| Formula | Symmetry | Case | Theory | Remark | Result | expt. |
|---|---|---|---|---|---|---|
| CaCuP2 | Cmcm, No. 63 | - | DFT (r2SCAN) | metallic, and in good metals electrons carry most of the heat | Pugh ratio (K/G) 2.63; longitudinal wave velocity 5.72 km/s; sound velocity vT (shear mode) 2.87 km/s; mean acoustic wave velocity 3.22 km/s; TD 370 K; glass limit of κ_lat 0.95 W/mK | - |
| FrNaS | P4/nmm, No. 129 | - | r2SCAN+rVV10 | - | conduction-band effective mass 0.25 m_e | - |
| Zr2Ni9Ga | P4/mmm, No. 123 | - | DFT (r2SCAN) | - | ratio of absorption cross-section to particle volume for a small sphere suspended in water at wavelengths of 400 to 700 nm 11 μm²/μm³; ratio of absorption cross-section to particle volume for a small sphere suspended in water at wavelengths of 700 to 1350 nm 2.2 μm²/μm³ | - |
| AgCoSe2 | P2_1/m, No. 11 | - | DFT (r2SCAN) | - | wavelength of the reflectance dip 450 nm; R_min at the reflectivity dip 37 % | - |
| ZrO2(001) [P4_2/nmc] grown on Ca2Ta2O7(110) [Fd-3m], fit 3 | - | - | r2SCAN+rVV10 | - | work of separation (WoS) 1.23 J/m²; shortest interatomic distance across the interface 2.00 Å; interfacial dipole 1.13 eV | - |
| BiSiTe3 | R-3 | Si vacancy | r2SCAN+rVV10 with HSE06 band edges | further charges may be stable | charge-state transition level (4-/3-) referenced to the VBM 1.23 eV; charge-state transition level (4-/3-) under the CBM 0.01 eV | - |
| RbScS2 | R-3m, No. 166 | - | DFT (r2SCAN) | - | mean phonon frequency ⟨ω⟩ for Rb atoms 86 1/cm; mean phonon frequency ⟨ω⟩ for Sc atoms 200 1/cm; mean phonon frequency ⟨ω⟩ for S atoms 224 1/cm | - |
| Na2U2SiO8F2 | I41/amd | holes | r2SCAN + SOC | - | Seebeck coefficient at 900 K and a carrier concentration of 1e+18 cm⁻³ 718 μV K⁻¹; Seebeck coefficient at 900 K and a carrier concentration of 1e+19 cm⁻³ 520 μV K⁻¹; Seebeck coefficient at 900 K and a carrier concentration of 1e+20 cm⁻³ 324 μV K⁻¹; Seebeck coefficient at 900 K and a carrier concentration of 1e+21 cm⁻³ 138 μV K⁻¹ | - |
| Co6OF11 | Cm, No. 8 | - | r2SCAN+U | - | elastic modulus c46 17.9 GPa | - |
| C26H32N4NiO4P2S4 | P-1, No. 2 | - | r2SCAN+rVV10 | - | computed band gap 2.2 eV | - |
| As2Te3(201) [C2/m] with an AlSb(110) [F-43m] overlayer | - | - | r2SCAN+rVV10 with HSE06 band edges | - | valence band offset of AlSb with respect to As2Te3 0.343 eV; conduction band offset of AlSb with respect to As2Te3 1.23 eV | - |
| hcp Re | P6_3/mmc, No. 194 | - | DFT (r2SCAN) | - | phonon cut-off frequency ν_max 205 1/cm; mean phonon frequency 136 1/cm; Debye characteristic temperature from the first moment of the phonon spectrum 262 K; largest phonon band gap 0 1/cm; zero-point energy correction 25.4 meV atom⁻¹; gravimetric heat capacity at constant volume (298 K) 0.129 J/g·K | Debye temperature 430 K (compiled low-temperature limit) |
| luzonite-type Ga3AlAs4(110) | - | - | DFT (r2SCAN) | - | surface energy σ 0.8 J/m² | - |
| Pr3CBr5 | P-1, No. 2 | neutral Br-site vacancy, 2i, frac. coords. 0.36 0.98 0.79, μ_Br at the Br-rich limit | r2SCAN+rVV10 | - | formation energy before geometry optimization 4.07 eV; ΔM_tot (excluding 4f moments) 1 μ_B | - |
| Zr3Au4Ga2 | C2/m, No. 12 | - | DFT (r2SCAN) | - | elastic modulus c11 216 GPa; elastic modulus c12 109 GPa; elastic modulus c13 104 GPa; elastic modulus c22 269 GPa; elastic modulus c23 104 GPa; elastic modulus c33 193 GPa | - |
| SrRu2B2 | Fddd | - | DFT (r2SCAN) | - | formation energy per atom -0.4 eV atom⁻¹ | - |
| Ir2Ni4In2BC | I4/mmm, No. 139 | - | SevenNet-l3i5 (machine-learned potential) | - | minimum optical phonon frequency ω_min at the Γ point (imaginary modes negative) -27.02 1/cm | - |
| InSnS3 | P-31m, No. 162 | - | rVV10 | - | minimum optical phonon frequency ω_min at the Γ point (imaginary modes negative) 46.06 1/cm | - |
| NaBrF6 | R-3m, No. 166 | - | DFT (LDA) | - | directional harmonic mean hole mass ⟨1/mh*⟩⁻¹ 3.294 m_e; C11 62.58 GPa; C12 27.88 GPa; C13 15.15 GPa; C33 75.41 GPa | - |
| Y3Au2Zn2Si4 | Immm, No. 71 | - | DFT (r2SCAN) | - | DOS(EF) (with SOC) 0.38 per eV per atom | - |
| Fe4CoRhSi2 | P-4m2, No. 115 | - | DFT (r2SCAN) | - | cobalt electric field gradient (Vzz) -0.20 ×10²¹ V/m²; asymmetry parameter η of the Co EFG tensor 0.00; Co quadrupolar coupling constant CQ (absolute value) 2.02 MHz; position of the highest-frequency peak in the cobalt NQR spectrum 0.433 MHz; rhodium electric field gradient (Vzz) 0.20 ×10²¹ V/m²; asymmetry parameter η of the Rh EFG tensor 0.00 | - |
| 2H-WS2 | - | substitutional Mo impurity at the W site adjacent to a substitutional O impurity at the S site | hybrid DFT (HSE06) | - | Eb (Mo_W^0 + O_S^0 -> (Mo_W-O_S)^0, positive means attraction) -0.05 eV | - |
| ScTaS4 | P2/m | - | hybrid DFT (HSE06) | - | computed band gap 0.7 eV | - |
| Li3CeSb2 | P-3m1 | - | DFT (r2SCAN) | - | root-mean-square displacement of Li along one axis at 298 K 0.147 Å; root-mean-square displacement of Ce along one axis at 298 K 0.089 Å; root-mean-square displacement of Sb along one axis at 298 K 0.093 Å | - |
| Y2AuMg | Fm-3m, No. 225 | - | DFT (PBEsol) | - | minimum optical phonon frequency ω_min at the Γ point (imaginary modes negative) 53.57 1/cm | - |
| Sr2NiAgAs4 | Amm2, No. 38 | - | DFT (r2SCAN) | - | ratio of absorption cross-section to particle volume for a small sphere suspended in water at wavelengths of 400 to 700 nm 21 μm²/μm³; ratio of absorption cross-section to particle volume for a small sphere suspended in water at wavelengths of 700 to 1350 nm 7.4 μm²/μm³ | - |
| FePd2Pt | P4/mmm, No. 123 | - | DFT (r2SCAN) | - | iron electric field gradient (Vzz) 2.13 ×10²¹ V/m²; asymmetry parameter η of the Fe EFG tensor 0.00; palladium electric field gradient (Vzz) -2.82 ×10²¹ V/m²; Pd quadrupolar coupling constant CQ (absolute value) 45.0 MHz; position of the highest-frequency peak in the palladium NQR spectrum 13.3 MHz | - |
| Heusler Pd2ZrAl | Fm-3m, No. 225 | - | DFT (r2SCAN) | - | formation energy per atom -0.8 eV atom⁻¹ | - |
| HfTiN2 | P4/mmm, No. 123 | - | r2SCAN+rVV10, for the best-conducting or the mean polarisation | - | lowest plasmon energy (best-conducting or mean polarization) 2.91 eV | - |
| Ca2Re3O12 | C2/c, No. 15 | - | DFT (r2SCAN) | - | largest atom-resolved magnetic moment 0.14 μ_B; magnetization 0.05 T | - |
| perovskite NaNiF3 | - | - | r2SCAN+U | - | phonon cut-off frequency ν_max 532 1/cm; ωLO,max at Γ 532 1/cm; mean phonon frequency 259 1/cm; Debye characteristic temperature from the first moment of the phonon spectrum 496 K; largest phonon band gap 30 1/cm; zero-point energy correction 48.1 meV atom⁻¹ | - |
| ZrSi3S8 | C2/m, No. 12 | - | r2SCAN+D3(BJ) | - | computed band gap 0.5 eV | - |